Computed values

formula  symmetry  system  expt.  method  remark  highest phonon wavenumber at q = 0 (without LO–TO splitting) [cm^-1]
rock-salt lead sulfide  -  -  highest zone-centre phonon = 65.04 cm⁻¹ (300 K, zone-centre TO phonon)  revTPSS  without LO-TO splitting  74
A15 iron  -  (001) biaxial strain, ε = +2.4%  -  DFT-HSE06  without LO-TO splitting  383
xenon difluoride (XeF2)  I4/mmm, No. 139  -  -  rVV10  without LO-TO splitting  450
K3NdSi2O7  P6_3/mcm, No. 193  -  -  DFT-r2SCAN  has imaginary modes; without LO-TO splitting  1052